DFT results

| formula | space group | system | theory | remark | intrinsic resistivity at 300 K [micro-ohm cm] | experimental value |
|---|---|---|---|---|---|---|
| ScHf2N3 | P-3m1 | - | r²SCAN | - | 15 | - |
| TbAu₂Al₂ | #129 | - | r²SCAN | - | 19 | - |
| TiTaB$_2$ | Amm2, no. 38 | - | PBEsol + SOC | - | 12 | - |
| Mo2Zn | P-3m1 | on the lattice of Mo2Al | r²SCAN | - | 11 | - |
| Ta3Ni2Si | Fd-3m | - | r²SCAN | - | 260 | - |
| ZrCu$_5$ | F$\bar{4}$3m, no. 216 | - | r²SCAN | - | 33 | - |
| Nb$_2$Al | Fmmm, no. 69 | - | r²SCAN | - | 21 | Nb2Al (sigma, P42/mnm): resistivity 300 μΩ cm |
| Mo$_2$MnB$_2$ | P4/mbm, no. 127 | - | PBEsol | - | 39 | - |
| SrZn$_3$Al$_4$ | P4/mmm, no. 123 | - | r²SCAN | - | 10 | - |
| Nb$_2$B$_3$ | Cmcm, no. 63 | - | r²SCAN | - | 12 | - |
| ScB$_4$ | P4/mbm, no. 127 | - | r²SCAN | - | 34 | - |
| La10Sn4O3 | I4/mmm | - | r²SCAN | - | 85 | - |
| AlZr | P$\bar{3}$m1, no. 164 | - | r²SCAN | doubtful | 55 | AlZr (Cmcm): resistivity 105 μΩ cm (293 K) |
| ZnAl2B6 | P6/mmm | on the lattice of MgAl2B6 | r²SCAN | - | 4 | - |
| V$_3$Cu$_2$ | I4/mmm, no. 139 | - | PBEsol | - | 30 | - |
| Rh$_3$Te$_8$ | R$\bar{3}$, no. 148 | - | r²SCAN | - | 59 | - |
| Hf$_2$V$_3$NbN$_6$ | P$\bar{6}$m2, no. 187 | - | PBEsol | - | 31 | - |
| AlB2-type ZrB$_2$ | - | - | r²SCAN | - | 5 | resistivity 10 μΩ cm (AlB2-type hexagonal, ceramic, 300 K, four-probe ac resistivity) |
| Zr$_5$VC$_2$N$_4$ | P$\bar{6}$m2, no. 187 | - | r²SCAN | - | 42 | - |
| YAuIn$_5$ | P4/mmm, no. 123 | - | r²SCAN | - | 22 | - |
| LiC8 | P6/mmm | - | r²SCAN | - | 4 | - |
| Mg2LuAg | F-43m | on the lattice of Mg2LaAg | r²SCAN | - | 25 | - |